Calculated properties

Formula	Symmetry	Case	Functional	Remark	Result	lab value
WMo3Se4S4	P3m1	-	DFT-HSE06	-	calculated smallest direct band-gap energy Eg,dir 0.90 eV; calculated band gap with SOC 0.61 eV; calculated smallest direct gap including spin–orbit coupling (SOC) 0.61 eV	-
Li2TlPuO6	R3	-	DFT-r2SCAN	-	hull distance 65 meV atom⁻¹; cohesive energy (E_coh) 4.47 eV atom⁻¹; density 7.74 g/cc; energy of formation including the spin-orbit interaction -1.972 eV atom⁻¹	-
Pd3Ga	I4/mcm	-	DFT-r2SCAN	-	number of electrons in occupied 4d states per Pd atom 9.3; EF-referenced center of mass of the occupied Pd 4d partial DOS -2.70 eV; number of electrons in occupied 4s states per Ga atom 1.2; EF-referenced center of mass of the occupied Ga 4s partial DOS -6.81 eV; number of electrons in occupied 4p states per Ga atom 2.0; EF-referenced center of mass of the occupied Ga 4p partial DOS -3.82 eV	-
NiAg2Mn2O6	R-3	-	HSE12s	not the ground state	maximum site-projected spin moment 3.164 μB	-
K4Mn2O7	C2/m	-	r²SCAN+U	-	CBM effective mass 8.60 m_e	-
SrPb2S3	Immm	-	r²SCAN+rVV10	-	hole effective mass along the b axis 0.19 m_e; hole eff. mass (a direction) 0.40 m_e; mh* along c 0.52 m_e	-
NdNiAl4	Cmcm	-	DFT-r2SCAN	-	rms Fermi velocity 5.89 10⁵ m/s; ħω_p,a 4.92 eV; ωp (E ∥ b) 3.17 eV; plasma energy along the c direction 4.26 eV	-
Li2CaLaF8	I-4	-	DFT-HSE06	-	calculated energy gap for one spin direction 10.30 eV	-
Sr2FeGaO5	Cmc21	-	r²SCAN+U	-	elastic stiffness C11 234 GPa; elastic stiffness C12 74.7 GPa; elastic stiffness C13 55.1 GPa; elastic stiffness C22 128 GPa; elastic stiffness C23 88.6 GPa; elastic stiffness C33 135 GPa	-
LiCdRuF6	P-31c	-	DFT-r2SCAN	-	Vzz at the Ru nucleus 19.2 ×10²¹ V/m²; ruthenium electric field gradient (EFG) asymmetry parameter 0.00; magnitude of e²qQ/h at the Ru site 213 MHz; highest nuclear quadrupole resonance frequency of ruthenium 64.0 MHz; Vzz at the F nucleus 11.7 ×10²¹ V/m²; fluorine electric field gradient (EFG) asymmetry parameter 0.44	-
Zr8Sn3Ge	P422	-	DFT-HSE06	-	frequency of the lowest Γ-point optical mode (negative values denote imaginary frequencies) 85.27 1/cm	-
Hf5S8	R-3m	(10-11) surface, ending in half a plane of S over 2 Hf and, on the other side, ending in half a plane of S over 3 Hf	DFT-r2SCAN	-	mean E_surf 0.88 J/m²; average isotropic surface stress (positive = tensile) 1.3 N/m	-
La4YAs5	I4/m	-	DFT-HSE06	-	calculated E_gap 0.00 eV	-
FeIn3	P42/mnm	-	DFT-r2SCAN	-	magnetization 0.27 T; spin polarisation P(EF) 84 %	-
Hf2NbGa	P4/mmm	-	PET-OMAD-S (machine-learned potential)	-	heat of formation -0.27 eV atom⁻¹	-
BaSi2O5	C2/c	(10-1) surface, ending in O (out of SiO) over Ba, half a plane of O, Si (out of SiO) and O	DFT-r2SCAN	-	E_surf 1.25 J/m²	-
Sn2(OH)2Cl6·5H2O	C2/c	-	r²SCAN+rVV10	-	CBM effective mass 0.80 m_e	-
TiO2	Pnma	-	DFT-PBEsol	-	mean atomic volume 16.5 Å³/atom	TiO2 (P42/mnm): volume = 10.38 Å³/atom (diffraction)
ZnSc2Se4	Fd-3m	-	DFT-r2SCAN	-	CBM effective mass 0.26 m_e	-
Bi2SeS2	R-3m	-	r²SCAN+rVV10 and r²SCAN	-	⟨ħω_LO⟩ 24 meV	-
Sr3Rh7Si2	R-3m	-	DFT-r2SCAN	-	DOS at the Fermi level 0.61 per eV per atom	-
rhombohedral In2O3	-	(11-20) in-plane biaxial strain of -1.5%	DFT-r2SCAN	-	total (electronic + ionic) dielectric constant 11.8	-
Ca2Al3O6F	P-1	-	r²SCAN+rVV10	-	heat of formation -3.47 eV atom⁻¹	-
HgCd2Te3	Cmc21	Te-on-Cd antisite (TeCd), in the growth regime where the defect forms most readily	r²SCAN+rVV10 with HSE06 band edges	-	defect formation energy at mid-gap 1.23 eV	-